DFT results

Task: estimate the HSE06 result for C18H16 in C2/c.
Answer: calculated band-gap energy 2.96 eV

Q: What does r2SCAN give for Y2Fe3RhGe4 in P-4m2?
A: The ρ is 7.21 g cm⁻³, the energy above the lowest-energy combination of other phases is 39 meV per atom, the atomisation energy per atom is 4.88 eV atom⁻¹ and the total DOS at the Fermi energy is 0.49 per eV per atom.

Q: What does r²SCAN+rVV10 shifted to the HSE06 gap give for C4H8Cl4N3O2P3 in Cc?
A: The zero-frequency electronic refractive index is 1.67, the optical permittivity ε_opt is 2.80, the real refractive index (589 nm) is 1.69, the optical birefringence (λ → ∞) is 0.027, the Δn at 589 nm is 0.028 and the Abbe number is 54.

Task: estimate the r²SCAN with HSE06 band edges result for a Sb-on-Cd antisite (SbCd) in K3Cd2SbO6 in C2/m (remark: further charges may be stable).
Answer: ZPL for capture of a valence-band hole (initial charge state +1) 1.88 eV, lattice relaxation energy for hole capture by the +1 charge state 1.02 eV, average phonon energy for hole capture in charge state +1 50 meV, Huang–Rhys factor (lower bound) for hole capture in the +1 charge state 20.3, classical barrier for nonradiative hole capture in charge state +1 0.18 eV and photoluminescence peak energy for radiative recombination of a valence-band hole with the defect in charge state +1 0.86 eV

Q: What does DD-RSH-CAM give for the H interstitial (H_i) in Mg2B24C in P-4n2?
A: The transition level ε(1+/0) measured from the VBM is 2.38 eV, the donor ionization energy (1+/0) is 1.13 eV, the acceptor ionization energy (0/1-) is 2.76 eV and the transition level ε(0/1-) measured down from the CBM is 0.74 eV.

Task: estimate the r²SCAN shifted to the HSE06 gap result for Ba2Mn2As2O in C2/m.
Answer: index of refraction for b-polarized light (589 nm) 3.39, refractive index at 589 nm in a direction 7° from the a axis 3.44 and principal refractive index at 589 nm (axis nearly normal to the ab plane) 3.87

Q: What does r²SCAN+rVV10 give for Cu2AlCl6 in Ibam?
A: The calculated E_CBM − E_VBM in the gapped spin channel is 4.08 eV.

Task: estimate the r2SCAN result for Sc6SbP3S2 in C2/m.
Answer: bulk elastic modulus 94 GPa

Q: What does HSE06 give for Hf6O in P-31m?
A: The heat of formation is -0.82 eV atom⁻¹.

Task: estimate the r2SCAN result for Ca5Al2Sb6 in Pbam.
Answer: orientationally averaged static dielectric constant ε(0) 17.8, average polar phonon energy 25 meV and ⟨ħω_ph⟩ 18 meV

Q: What does vdW-DF2 give for BaZnSb2 in I4/mmm (on the lattice of BaZnBi2)?
A: The electronic DOS in a window of about ±0.2 eV centered on the Fermi energy is 0.214 states/eV per atom.

Q: What does r2SCAN give for Mg2PdSi in P63/mmc?
A: The Pd NQCC (absolute value) is 110 MHz, the highest Pd NQR frequency is 33.1 MHz, the electric field gradient (EFG) V_zz at silicon nuclei is 5.82 ×10²¹ V/m² and the EFG asymmetry (Si) is 0.00.

Task: estimate the r2SCAN result for GdCu2Ge2 in I4/mmm.
Answer: net spin moment 0.00 Bohr magnetons per atom

Task: estimate the r2SCAN result for orthorhombic CaZrO3 in Pnma.
Answer: dimensionless Fröhlich coupling strength for electrons 2.77, polaronic binding energy of a conduction electron 213 meV, Frohlich coupling strength for holes 3.84, hole polaron binding energy 304 meV and average energy of the polar longitudinal-optic modes 74 meV

Q: What does r2SCAN give for Rb2AgPdF6 in Fm-3m?
A: The bare intraband plasma frequency ħω_p is 1.96 eV, the ħω of the lowest plasmon is 1.26 eV, the transparency bandwidth above the plasmon resonance is 0.00 eV, the opaque-surface solar absorptance α_sol is 73 %, the daylight transmission at 10 nm thickness is 66 % and the average interband ε₂ between 800 and 2500 nm is 1.8.

Q: What does r2SCAN give for NaAu(IO3)4 in P1?
A: The heat of formation is -0.43 eV atom⁻¹.

Q: What does r2SCAN give for SrAgAuIn in R3m?
A: The electric field gradient (EFG) V_zz at indium nuclei is 13.8 ×10²¹ V/m², the EFG asymmetry (In) is 0.00, the In NQCC (absolute value) is 257 MHz and the highest In NQR frequency is 42.9 MHz.

Q: What does HSE06 with spin–orbit coupling give for electrons in monoclinic RbH2PO4 in P2_1/m?
A: The Seebeck coefficient α for a doping density of 1e+18/cm³ at 600 K is -492 μV/K, the Seebeck coefficient α for a doping density of 1e+19/cm³ at 600 K is -296 μV/K and the Seebeck coefficient α for a doping density of 1e+20/cm³ at 600 K is -122 μV/K.

Q: What does r2SCAN give for Hf2FeNi9 in P4/mmm?
A: The density of states at the Fermi level with spin-orbit coupling is 0.31 per eV per atom and the cohesive energy with SOC is 5.15 eV atom⁻¹.

Q: What does r2SCAN give for Na2RhH2F8 in C2/m?
A: The net spin moment is 0.08 Bohr magnetons per atom.

Q: What does PBEsol+D3(BJ) give for CuGaTeSe in Cc?
A: The calculated band-gap energy is 0.43 eV.
Experiment gives CuGaTeSe (I-42d) a band gap of 1.5 eV (film, optical transmittance and reflectance).

Q: What does r2SCAN give for Co3Ru in P-6m2 (300 K)?
A: The heat-carrier mean free path (median) is 9.7 nm, the median phonon group velocity (heat-carrying modes) is 2.2 km/s and the median τ_ph (heat carriers) is 4.2 ps.

Task: estimate the r2SCAN result for Na4Y3NpS8 in R-3m.
Answer: per-atom electron population of the occupied Y(4d) states 1.7, per-atom electron population of the occupied Np(6d) states 2.0, per-atom electron population of the occupied Np(5f) states 4.2, VBM-referenced center of mass of the occupied Np 5f partial DOS -0.46 eV, per-atom electron population of the occupied S(3p) states 4.9 and VBM-referenced center of mass of the occupied S 3p partial DOS -3.16 eV

Task: estimate the r2SCAN result for Ho4Ni13C4 in Cmmm.
Answer: Ho-5d N(E_F) per eV per Ho atom 0.25, Ni-3d N(E_F) per eV per Ni atom 0.51 and C-2p N(E_F) per eV per C atom 0.24